Within DFT-r2SCAN, monoclinic Y4MnIn in C2/m, monoclinic is found to have an EFG V_zz (Mn) of 0.92 ×10²¹ V/m², a Mn-site field-gradient asymmetry parameter of 0.21, an abs(C_Q) for Mn of 7.31 MHz, a Mn NQR frequency ν_NQR (highest line) of 2.17 MHz, an EFG V_zz (In) of 2.85 ×10²¹ V/m² and an In-site field-gradient asymmetry parameter of 0.73.
monoclinic Pr2Te4O11 in C2/c, monoclinic (T = 600 K) was studied in DFT-r2SCAN, where its single-grain lattice thermal conductivity κ_l (a axis, 100 nm grain) equals 1.4 W m⁻¹ K⁻¹, its lattice contribution to the thermal conductivity along b within one grain of size 100 nm equals 1.1 W m⁻¹ K⁻¹ and its lattice thermal conductivity κ_L of an individual 100 nm crystallite along the c axis equals 1.1 W m⁻¹ K⁻¹.
Within r2SCAN with HSE06 band edges, iron on the zinc site in tetragonal NaZnP in P4/nmm, tetragonal is found to have an emission FWHM at 300 K for hole capture in charge state -1 of 0.32 eV.
NbSe3(10-1) [P21/m]/Cu(110) [Fm-3m] was studied in r2SCAN+rVV10, where its ideal work of separation equals 1.17 J m-2, its shortest film–substrate distance equals 2.43 Å and its junction contact potential equals 0.19 eV.
Mg on Hf's site next to interstitial H in HfZrO4 in Pc (an ordered alloy) was studied in DFT-HSE06, where its pair binding energy ((Mg_Hf–H_i)′ formed from Mg_Hf′′ + H_i^{•}, energy cost of separating the pair) equals 0.79 eV and its pair binding energy ((Mg_Hf–H_i)′′′ formed from Mg_Hf′′ + H_i′, energy cost of separating the pair) equals -0.05 eV.
Electrons in alpha-Hg2MoO4 in C2/c was studied in r2SCAN + spin-orbit coupling, where its maximum PF/τ at 300 K equals 15 ×10¹⁰ W/(m K² s), its maximum PF/τ at 600 K equals 39 ×10¹⁰ W/(m K² s) and its maximum PF/τ at 900 K equals 61 ×10¹⁰ W/(m K² s).
Within r2SCAN+rVV10 with HSE06 band edges, the Zn3P2(100) [P42/nmc]/GaN(110) [F-43m] interface is found to have a ΔE_v (Zn3P2 relative to GaN) of 1.95 eV and a ΔE_c (Zn3P2 relative to GaN) of 0.12 eV.
orthorhombic Co5Ge in Cmmm, orthorhombic was studied in DFT-PBEsol, where its ω_p for majority-spin electrons equals 3.5 eV, its density of states at the Fermi energy in the majority spin channel equals 0.28 per eV per atom, its λ_ep for majority-spin carriers equals 0.16, its transport e-ph coupling strength of majority-spin electrons equals 0.18, its minority-spin plasma energy equals 2.5 eV and its N(E_F) for minority spin equals 0.88 per eV per atom.
In the lab, Be3Al2Si6O18 (P6/mcc) shows a static permittivity of 6.31 (beryl, at about 100 Hz, electrostatic force method). Within revPBE, hexagonal Be3Al2Si6O18 in P6/mcc, hexagonal is found to have an ε(0) of 5.7.
Within DFT-r2SCAN, orthorhombic La2AgAlS5 in Cmc21, orthorhombic is found to have a mean Ag Bader volume of 18.4 Å³, a mean La Bader volume of 20.6 Å³, a mean Al Bader volume of 5.3 Å³ and a mean S Bader volume of 26.8 Å³.
olivine-type Mg2SnS4 (T = 600 K) was studied in DFT-r2SCAN, where its 100 × F_cubic/F_harmonic at classical thermal displacements equals 26, its four-phonon scattering as a percentage of all scattering of heat-carrying phonons equals 12 and its tunnelling contribution as a percentage of thermal conductivity equals 25.
Within r2SCAN+rVV10, rhombohedral NaMo3Tc3Te3Se5 in R3, rhombohedral is found to have a ΔE_f of -0.63 eV/atom.
Lithium on the calcium site in tetragonal CaWO4 in I41/a, tetragonal (in the growth environment that most promotes this defect) was studied in r2SCAN with HSE06 band edges (remark: further charges may be stable), where its formation energy at the VBM for charge state +1 equals 3.28 eV, its formation energy at the VBM for charge state 0 equals 2.57 eV and its formation energy at the VBM for charge state -1 equals 3.48 eV.
In experiments on ScBO3 (R-3c), the thermal conductivity is 23 W/(m K) (along c, 300 K, absolute steady-state longitudinal heat flow). calcite-type ScBO3 in R-3c (temperature: 300) was studied in Boltzmann equation in PET-MAD, on a structure that the potential relaxed and DFT didn't, where its wave-like tunneling fraction of κ_L at 300 K from the Boltzmann transport equation with a machine learning potential equals 2.63 %, its relative contribution of four-phonon processes to the scattering of heat-carrying modes at 300 K, from the Boltzmann transport equation with a machine-learned potential equals 5.6 %, its MLIP-BTE mean free path Λ_50 at 50% thermal conductivity accumulation at 300 K equals 29.1 nm, its κ_ph(300 K) along a from Boltzmann transport with a machine-learned force field equals 16.18 W m⁻¹ K⁻¹, its lattice thermal conductivity along the b axis at 300 K from the Boltzmann transport equation with a machine-learning potential equals 16.18 W m⁻¹ K⁻¹ and its c-axis κ_lat at 300 K from Boltzmann transport with a machine-learned force field equals 17.09 W m⁻¹ K⁻¹.
Within DFT-r2SCAN, beta-Sr2SiO4 in P21/c is found to have a b-axis hole mass m_h,b of 3.4 m₀, a m* of holes at 20° from the normal to (100) of 4.5 m₀ and a m* of holes at 20° from the c-axis of 18 m₀.
rhombohedral Ba4MgSe5 in R-3m, rhombohedral was studied in DFT-r2SCAN, where its V/N equals 33.1 A^3/atom.
trigonal BaCa2Bi2 in P-3m1, trigonal was studied in r2SCAN+rVV10, where its max. phonon frequency equals 204 cm⁻¹, its highest LO phonon frequency at Γ equals 180 cm⁻¹, its average phonon frequency ⟨ω⟩ equals 104 cm⁻¹, its Θ_D from the first moment of the phonon DOS equals 200 K, its width of the largest phonon bandgap equals 30 cm⁻¹ and its zero-point vibrational energy equals 19.4 meV/atom.
Within r2SCAN+rVV10, non-crystalline (TiO2)0.479(Al2O3)0.198(HfO2)0.323 (remark: a learned potential made the glass) is found to have an optical dielectric constant of 4.36 and a static dielectric constant of 18.0.
orthorhombic SrGdCuTeSe2 in Cmcm, orthorhombic was studied in r2SCAN+rVV10, where its calculated smallest direct band-gap energy E_g,dir equals 1.21 eV and its calculated band gap including spin-orbit coupling equals 1.06 eV.
Antimony on the gold site (next to 9 Au and 3 Sn) in zeta′-Au5Sn (site fraction 1/20) was studied in DFT-r2SCAN (remark: doubtful: it relaxed to a cell whose proportions differ from the given one's by over 8%), where its substitution energy E_sub equals 0.58 eV.
A (1 0 0) slab of tetragonal Zr2TaGe2 in P4/mbm, tetragonal (slab thickness = 3.5 Å) was studied in MS-PBEl, where its calculated E_gap equals 0.00 eV.
Ca3SnSe4 in P4/mmm was studied in r2SCAN+rVV10, where its effective mass of electrons in the (001) plane equals 0.093 m₀ and its c-axis electron effective mass equals 5.0 m₀.
Within BSE on r2SCAN, monoclinic ScRuNOF6 in Cm, monoclinic is found to have an O K-edge XLD of 10.07 Mb and a Bethe-Salpeter exciton binding energy E_b of the first O 1s absorption peak of 5.1 eV.
orthorhombic Cu2MgSiSe2S2 in Fmm2, orthorhombic was studied in DFT-r2SCAN, where its electron effective mass m* equals 0.25 m₀.
trigonal Zr2Mn in P-3m1, trigonal was studied in DFT-r2SCAN, where its abs(C_Q) for Mn equals 25.4 MHz and its Mn NQR frequency ν_NQR (highest line) equals 7.62 MHz.
BaN2Br2 in P-3m1 was studied in r2SCAN+rVV10 shifted to the HSE06 gap, where its refractive index in the long-wavelength limit equals 1.65, its optical dielectric constant equals 2.72, its refractive index at 589 nm equals 1.68, its Δn (long-wavelength limit) equals 0.007, its Δn(589 nm) equals 0.004 and its ν_d equals 34.
monoclinic C5H8BF3N2 in P21/m, monoclinic was studied in r2SCAN+rVV10, where its convex hull distance ΔE_hull equals 183 meV/atom, its cohesion energy equals 4.72 eV/atom and its crystallographic density D_x equals 1.63 g cm⁻³.
trigonal ordered Cs0.5K1.5ZnH4 in P-3m1, trigonal was studied in DFT-r2SCAN, where its H 1s electron count per atom (filled states) equals 1.6 and its centroid of the occupied H 1s PDOS (E_VBM = 0) equals -1.29 eV.
Within DFT-r2SCAN, a (2 1 -1) slab of monoclinic Pb3HfO8 in P2/c, monoclinic is found to have a ΔE_H* (anion site) of -2.30 eV.
Hf2MoTl in Cmmm was studied in MS-PBEl, where its mean density of states in a window of roughly ±0.4 eV centred on E_F equals 0.552 states/eV per atom.
orthorhombic Ti2ZnAl3 in Cmmm, orthorhombic was studied in DFT-r2SCAN, where its single-crystal elastic constant C44 equals 108 GPa, its single-crystal elastic constant C55 equals 111 GPa and its single-crystal elastic constant C66 equals 85.2 GPa.
Within DFT (LDA), cubic SrMgGa2 in Fm-3m, cubic is found to have a lowest q = 0 optical phonon frequency ν_opt (minus sign if imaginary) of 90.84 cm⁻¹.